Calculated properties

r2SCAN run on Sc3MnPt4 [P4/mmm] finished: volume scaling exponent of the magnetic moment = 0.29, K = 153 GPa
r2SCAN+rVV10 run on BaSc2Bi2 [I4/mmm] finished: volume scaling exponent of the magnetic moment = 0.23, K = 39.9 GPa
r2SCAN run on TiV4Si3 [I4/mcm] finished: volume scaling exponent of the magnetic moment = 11.9, K = 138 GPa
r2SCAN+U run on FeRhSbO6 [P-31c] finished: volume scaling exponent of the magnetic moment = 0.10, K = 184 GPa
r2SCAN run on La5Sn2O12 [C2/m] finished: volume scaling exponent of the magnetic moment = 0.26, K = 132 GPa
r2SCAN run on ScNbCo4 [F-43m] finished: volume scaling exponent of the magnetic moment = 1.79, K = 173 GPa
r2SCAN run on MnB2 [Pmmn] finished: volume scaling exponent of the magnetic moment = 3.62, K = 244 GPa; vs measured: MnB2 (P6/mmm): bulk modulus 169.9 GPa (powder, X-ray diffraction in a diamond anvil cell)
r2SCAN run on ThFe2Ge2 [I4/mmm] finished: volume scaling exponent of the magnetic moment = 0.92, K = 119 GPa
r2SCAN run on ZnMnInS4 [Imma] finished: volume scaling exponent of the magnetic moment = 0.41, K = 79.7 GPa
r2SCAN run on Sc2CoZn [Cmcm] finished: volume scaling exponent of the magnetic moment = 1.29, K = 87.7 GPa
r2SCAN run on Co5Zn [P-62m] finished: volume scaling exponent of the magnetic moment = 0.67, K = 195 GPa
r2SCAN run on Cr4ZnC2As [P-6m2] finished: volume scaling exponent of the magnetic moment = 1.22, K = 129 GPa
r2SCAN run on Sc4NbCo5 [P4/mmm] finished: volume scaling exponent of the magnetic moment = 1.65, K = 114 GPa
r2SCAN run on SrCuMn2Se4 [Cmcm] finished: volume scaling exponent of the magnetic moment = 0.24, K = 58.9 GPa
r2SCAN run on Cr2CoGe [F-43m] finished: volume scaling exponent of the magnetic moment = 1.46, K = 130 GPa
r2SCAN run on MnAgZn3 [Cmcm] finished: volume scaling exponent of the magnetic moment = 0.45, K = 98.3 GPa
r2SCAN run on Fe6CN2 [C2/m] finished: volume scaling exponent of the magnetic moment = 1.20, K = 159 GPa
r2SCAN run on ZrFe4In [F-43m] finished: volume scaling exponent of the magnetic moment = 1.11, K = 115 GPa
r2SCAN run on Cu5F8 [C2/m] finished: volume scaling exponent of the magnetic moment = 0.03
r2SCAN run on Y2Fe9Al8 [R-3m] finished: volume scaling exponent of the magnetic moment = 1.40, K = 117 GPa
r2SCAN run on ScRu6Ga5 [Immm] finished: volume scaling exponent of the magnetic moment = 4.00, K = 206 GPa
r2SCAN run on Y3Ni8Ir [R-3m] finished: volume scaling exponent of the magnetic moment = 2.58, K = 153 GPa
r2SCAN run on ScV2Al4 [I4/mmm] finished: volume scaling exponent of the magnetic moment = 1.99, K = 109 GPa
r2SCAN run on La5Sn2Si [Pbam] finished: volume scaling exponent of the magnetic moment = 0.62, K = 47.2 GPa
r2SCAN run on Ti2Co2Ir2GaAl [P-4m2] finished: volume scaling exponent of the magnetic moment = 1.18, K = 209 GPa
r2SCAN run on NbCo4Pt [F-43m] finished: volume scaling exponent of the magnetic moment = 0.81, K = 226 GPa
r2SCAN+rVV10 run on MnAuTe4 [P2/m] finished: volume scaling exponent of the magnetic moment = 0.27, K = 30.0 GPa
r2SCAN run on Pd5Cu [C2/m] finished: volume scaling exponent of the magnetic moment = 1.32, K = 179 GPa
r2SCAN run on GdRh5 [P6/mmm] finished: volume scaling exponent of the magnetic moment = 0.18, K = 194 GPa
r2SCAN+U run on Ba2FeRhO6 [Fm-3m] finished: volume scaling exponent of the magnetic moment = 0.03, K = 162 GPa
r2SCAN+U run on CrSn2V3(PO4)6 [P1] finished: volume scaling exponent of the magnetic moment = 0.03, K = 52.3 GPa
r2SCAN run on Nb2Fe3Co [R-3m] finished: volume scaling exponent of the magnetic moment = 1.23, K = 177 GPa